Crystal	Symmetry	Theory	Remark	Result	experiment
FeNi2P	I-4	r2SCAN	the magnetic order is undecided	maximum local magnetic moment 2.73 μB; magnetic polarization J 0.74 T; modulus of the electron spin polarization P(EF) 23 %; min(E_non-FM) − EFM 4 meV per magnetic atom	-
tetragonal Zr₃RuIr₂Sn₃	I-4m2	r2SCAN	-	maximum local magnetic moment 0.09 μB; magnetic polarization J 0.05 T; modulus of the electron spin polarization P(EF) 2 %; min(E_non-FM) − EFM 0.0 meV per magnetic atom	-
gamma-Fe₂WO₆	-	r2SCAN+U	-	maximum local magnetic moment 3.96 μB; magnetic polarization J 0.00 T; min(E_non-FM) − EFM -97 meV per magnetic atom	-
monoclinic TiNb₆S₈	P2/m	r2SCAN	-	maximum local magnetic moment 1.07 μB; magnetic polarization J 0.00 T; modulus of the electron spin polarization P(EF) 0.0 %; min(E_non-FM) − EFM -30 meV per magnetic atom	-
monoclinic Sr₂MnFeO₆	Cc	r2SCAN+U	-	maximum local magnetic moment 3.27 μB; magnetic polarization J 0.00 T; min(E_non-FM) − EFM -19 meV per magnetic atom	-
tetragonal BaMnSi	P4/nmm	r2SCAN+rVV10	-	maximum local magnetic moment 3.92 μB; magnetic polarization J 0.00 T; modulus of the electron spin polarization P(EF) 0.0 %; min(E_non-FM) − EFM -232 meV per magnetic atom	-
triclinic LiCaFeF₆	P1	r2SCAN	-	maximum local magnetic moment 3.96 μB; magnetic polarization J 0.00 T; min(E_non-FM) − EFM -1 meV per magnetic atom	-
monoclinic LiLa₂OsO₆	C2/m	HSE06	-	maximum local magnetic moment 1.39 μB; magnetic polarization J 0.00 T; min(E_non-FM) − EFM -38 meV per magnetic atom	LiLa2OsO6 (P21/c): ordered moment 1.81 μB (for Os, at 3.5 K, by neutron diffraction, on a powder)
orthorhombic CoNi₂In₃	Cmmm	r2SCAN	-	maximum local magnetic moment 1.76 μB; magnetic polarization J 0.25 T; modulus of the electron spin polarization P(EF) 46 %; min(E_non-FM) − EFM 5 meV per magnetic atom	-
tetragonal FeClF₂	P4₂/mnm	r2SCAN	-	maximum local magnetic moment 3.89 μB; magnetic polarization J 0.00 T; min(E_non-FM) − EFM -115 meV per magnetic atom	-
cubic TiCoRhGe	F-43m	r2SCAN	-	maximum local magnetic moment 1.62 μB; magnetic polarization J 0.43 T; modulus of the electron spin polarization P(EF) 100 %; min(E_non-FM) − EFM 33 meV per magnetic atom	-
CrNb3N3	Pm-3m	PBE	-	maximum local magnetic moment 2.35 μB; magnetic polarization J 0.41 T; modulus of the electron spin polarization P(EF) 21 %; min(E_non-FM) − EFM 84 meV per magnetic atom	-
rhombohedral NbTe₂	R-3m	r2SCAN+rVV10	-	maximum local magnetic moment 0.11 μB; magnetic polarization J 0.02 T; modulus of the electron spin polarization P(EF) 1 %; min(E_non-FM) − EFM 0.0 meV per magnetic atom	-
tetragonal UOTe	P4/nmm	r2SCAN	-	maximum local magnetic moment 1.79 μB; magnetic polarization J 0.38 T; modulus of the electron spin polarization P(EF) 65 %; min(E_non-FM) − EFM 6 meV per magnetic atom	ordered moment 2.7 μB (tetragonal, for U, neutron diffraction)
tetragonal YNpCN	P4/nmm	r2SCAN	-	maximum local magnetic moment 2.68 μB; magnetic polarization J 0.00 T; modulus of the electron spin polarization P(EF) 0.0 %	-
K3FeO4	Pnma	r2SCAN+U	-	maximum local magnetic moment 2.34 μB; magnetic polarization J 0.25 T; min(E_non-FM) − EFM 2 meV per magnetic atom	-
monoclinic LiV₂Se₄	C2/m	r2SCAN	-	maximum local magnetic moment 1.59 μB; magnetic polarization J 0.25 T; modulus of the electron spin polarization P(EF) 91 %; min(E_non-FM) − EFM 5 meV per magnetic atom	-
monoclinic V₂O₂F	C2/c	r2SCAN	-	maximum local magnetic moment 1.67 μB; magnetic polarization J 0.00 T; min(E_non-FM) − EFM -75 meV per magnetic atom	-
monoclinic MnHf(BO₃)₂	C2	r2SCAN+U	-	maximum local magnetic moment 4.21 μB; magnetic polarization J 0.00 T; min(E_non-FM) − EFM -13 meV per magnetic atom	-
Fe3VO6	Pna21	r2SCAN+U	-	maximum local magnetic moment 3.91 μB; magnetic polarization J 0.00 T; min(E_non-FM) − EFM -198 meV per magnetic atom	-
SrCu2ZnO4	P4/mmm	HSE06	-	maximum local magnetic moment 0.67 μB; magnetic polarization J 0.00 T	-
cubic ZrCu	Pm-3m	PBE	-	maximum local magnetic moment 0.20 μB; magnetic polarization J 0.13 T; modulus of the electron spin polarization P(EF) 8 %; min(E_non-FM) − EFM 2 meV per magnetic atom	-
monoclinic CuPdF₄	C2/m	r2SCAN	-	maximum local magnetic moment 1.37 μB; magnetic polarization J 0.15 T; min(E_non-FM) − EFM -63 meV per magnetic atom	-
tetragonal Li₃NiOF₃	P4/mmm	HSE06	-	maximum local magnetic moment 1.69 μB; magnetic polarization J 0.00 T; min(E_non-FM) − EFM -86 meV per magnetic atom	-
monoclinic Cs₄HgCrCl₈	C2/m	r2SCAN+U	the magnetic order is undecided	maximum local magnetic moment 3.40 μB; magnetic polarization J 0.10 T; min(E_non-FM) − EFM 0.0 meV per magnetic atom	-
cubic K₂NiPdF₆	Fm-3m	r2SCAN+U	-	maximum local magnetic moment 1.68 μB; magnetic polarization J 0.00 T	-
monoclinic Li₂CrO₃	C2/c	r2SCAN	-	maximum local magnetic moment 1.76 μB; magnetic polarization J 0.48 T; modulus of the electron spin polarization P(EF) 100 %; min(E_non-FM) − EFM 10 meV per magnetic atom	-
CrSnF6	I4/mmm	r2SCAN+U	-	maximum local magnetic moment 3.14 μB; magnetic polarization J 0.35 T; min(E_non-FM) − EFM 2.9 meV per magnetic atom	-
RbMnF3	P63/mmc	r2SCAN+U	-	maximum local magnetic moment 4.23 μB; magnetic polarization J 0.00 T; min(E_non-FM) − EFM -26 meV per magnetic atom	-
triclinic CoF₃	P1	r2SCAN+U	-	maximum local magnetic moment 3.12 μB; magnetic polarization J 0.00 T; min(E_non-FM) − EFM -130 meV per magnetic atom	CoF3 (rhombohedral VF3 type, R-3c): ordered moment 4.4 μB (for Co, neutron diffraction)
ZnMnTe2	P-4m2	r2SCAN	-	maximum local magnetic moment 4.34 μB; magnetic polarization J 0.00 T; min(E_non-FM) − EFM -71 meV per magnetic atom	-
trigonal PbMn₂O₆	P-31m	r2SCAN+U	-	maximum local magnetic moment 2.55 μB; magnetic polarization J 0.00 T; min(E_non-FM) − EFM -1 meV per magnetic atom	-